trigonal Ba₂MgF₆ (101̄0) surface in P3̄m1, No. 164, film 5.0 angstroms in thickness; r²SCAN+SOC; calculated band gap E_g: 5.5 eV
orthorhombic Cu₂FeSe₄ in Imma, No. 74; HSE06; calculated band gap E_g: 0.0 eV
rhombohedral ordered Cd₀.₂₅Hg₀.₂₅Zn₀.₅S in R3m, No. 160; HSE06; calculated band gap E_g: 1.7 eV
orthorhombic Ba₅(BO₃)₃F in Pnma, No. 62, r2SCAN-optimized structure; HLE17; calculated band gap E_g: 5.7 eV [observed: optical gap = 5.42 eV (orthorhombic, Sr5(BO3)3F type, single crystal, 80 K, optical absorption)]